DFT results

Mg3HgSe4 [P-43m] | DFT-LDA | calculated lowest direct bandgap 1.380 eV
GaBP2 [P3m1], -1% biaxial strain in the (0001) plane | DFT-LDA (remark: doubtful: the gap is so narrow that the bands may be crossed or inverted) | calculated lowest direct bandgap 1.057 eV
SnSi2Ge3(100) surface [I-4m2], 8.1 Å film, hydrogen-capped | HSE06@PBE | calculated lowest direct bandgap 1.474 eV
MoSTe [P63mc] | DFT-LDA | calculated lowest direct bandgap 1.269 eV
CsK2Sb [Fm-3m], at 6 GPa | HSE06 hybrid DFT | calculated lowest direct bandgap 1.922 eV; vs experiment: CsK2Sb (cubic, AlCu2Mn type, Fm-3m): band gap 1.0 eV (p-type)
B3 MgO | DFT (PBEsol) | calculated lowest direct bandgap 3.500 eV; vs experiment: MgO (Fm-3m): band gap 7.8 eV (direct)
alpha-cristobalite SiO2 [P41212], at 3 GPa | LAK | calculated lowest direct bandgap 6.626 eV; vs experiment: SiO2 (P42/mnm) at ambient pressure: optical gap 8.75 eV (single crystal, 290 K, optical absorption threshold)
TaNbO5 [I4mm] | r2SCAN meta-GGA | calculated lowest direct bandgap 1.717 eV
GaBAs2 [P-4m2], +2.4% biaxial strain in the (001) plane | DFT (PBEsol) | calculated lowest direct bandgap 0.584 eV
orthorhombic InS | DFT-LDA | calculated lowest direct bandgap 1.387 eV; vs experiment: smallest direct gap 2.44 eV (single crystal, 300 K, optical measurements)
berndtite (SnS2) [P-3m1], -2% biaxial strain in the (0001) plane | PBE+D3(BJ) | calculated lowest direct bandgap 1.869 eV; vs experiment: unstrained SnS2 (CdI2 type (C6), P-3m1): smallest direct gap 2.88 eV (direct transition, optical absorption)
cubic BP | DFT (PBEsol) | calculated lowest direct bandgap 3.379 eV; vs experiment: BP (F-43m): smallest direct gap 4.25 eV (film, photo- and electroreflectance)
SnSeS [P1] | HSE06@PBE | calculated lowest direct bandgap 1.653 eV
NaSrSb [P-62m] | HSE06@PBE | calculated lowest direct bandgap 1.668 eV
YNiSb [F-43m], +3.6% biaxial strain in the (001) plane | HSEsol | calculated lowest direct bandgap 1.167 eV
cubic antiperovskite Ca3NSb, +2.4% uniaxial strain along [001] | SCAN | calculated lowest direct bandgap 0.550 eV
akimotoite (MgSiO3) [R-3], at 12 GPa | HSE06@PBE | calculated lowest direct bandgap 8.750 eV; vs experiment: MgSiO3 (enstatite, Pbca) at ambient pressure: band gap 8.8 eV (300 K, normal-incidence specular reflectance)
rutile GeO2 [P42/mnm], started as rutile | HSE06 hybrid DFT | calculated lowest direct bandgap 3.560 eV; vs experiment: band gap 4.6 eV (rutile, single crystal, spectroscopic ellipsometry)
half-Heusler TaFeSb | DFT (PBEsol) | calculated lowest direct bandgap 1.545 eV
anatase-type SnO2 | HSE06 hybrid DFT | calculated lowest direct bandgap 3.719 eV; vs experiment: SnO2 (P42/mnm): band gap 3.6 eV (300 K, optical)
KSbV2O8 [R-3] | PBE+U | calculated lowest direct bandgap 2.892 eV
InAlP2 [P-4m2], -1.6% uniaxial strain along [110] | HSE06 hybrid DFT | calculated lowest direct bandgap 2.499 eV; vs experiment: Al0.5In0.5P (alloy, F-43m): smallest direct gap 2.69 eV (film, 5 K)
Al2SbAs [P-4m2] | GW (G0W0 from LDA) | calculated lowest direct bandgap 1.048 eV
InBPSb [R3m], +3% biaxial strain in the (0001) plane | TPSS | calculated lowest direct bandgap 0.401 eV